Calculated properties

r²SCAN predicts that trigonal ZrTi3C2As2 in P3m1 has a resistivity ρ at 300 K of 59 μΩ cm.
GGA-PBEsol predicts that BaPdGe3 in I4mm has a resistivity ρ at 300 K of 19 μΩ cm.
r²SCAN predicts that tetragonal W3Ti in P4/mmm has a resistivity ρ at 300 K of 10 μΩ cm.
GGA-PBEsol predicts that VTaC in P21/m has a resistivity ρ at 300 K of 26 μΩ cm.
r²SCAN gives cubic Laves phase Cr2Ta a resistivity ρ at 300 K of 38 μΩ cm.
r²SCAN predicts that tetragonal Al8Cu4Ca in I4/mmm has a resistivity ρ at 300 K of 10 μΩ cm.
r²SCAN gives hexagonal SnNi3 a resistivity ρ at 300 K of 12 μΩ cm. Experiment gives it a resistivity of 6.5 μΩ cm (single crystal, 300 K, resistivity with current along c).
GGA-PBEsol predicts that hexagonal SnInZr4N2 in P-6m2 has a resistivity ρ at 300 K of 25 μΩ cm.